Calculations on O6Sb2Sn (space group C2/c) ((001) plane strained biaxially by -0.8%) with r2SCAN meta-GGA yield a volume of 13 Å³/atom. With r2SCAN meta-GGA, we obtain for Sc4In3Ga (space group P4/mmm) a volume of 21 Å³/atom. With r2SCAN+rVV10, we obtain for O6Pd2Sn (space group C2/m) a volume of 12 Å³/atom. With r2SCAN meta-GGA, we obtain for In2Pd2Y3 (space group Cmmm) a volume of 24 Å³/atom. Calculations on I2N3ScZr2 (space group R3m) with r2SCAN+rVV10 yield a volume of 19 Å³/atom. Calculations on La3Np2O10 (space group P-1) with r2SCAN+U yield a volume of 14 Å³/atom. With DFT (PBEsol), we obtain for AsIn2N (space group P3m1) ((10-10) plane strained biaxially by +1.5%) a volume of 22 Å³/atom. With PET-OMat-S (machine-learned potential), we obtain for Al6Cu2Pt3Rh (space group I4mm) ((001) plane strained biaxially by +2%) a volume of 14 Å³/atom. With r2SCAN meta-GGA, we obtain for Ba4SnBi (space group I41/amd) a volume of 49 Å³/atom. With r2SCAN meta-GGA, we obtain for Pt3Sr3Zn8 (space group Immm) a volume of 21 Å³/atom. When IrO2 (P42/mnm) is measured, the volume is 10.68 Å³/atom (diffraction). With r2SCAN+rVV10, we obtain for IrO2 (space group Pbcn) a volume of 10 Å³/atom. Calculations on AgBaGdS2Se (space group Cmcm) with r2SCAN+rVV10 yield a volume of 26 Å³/atom.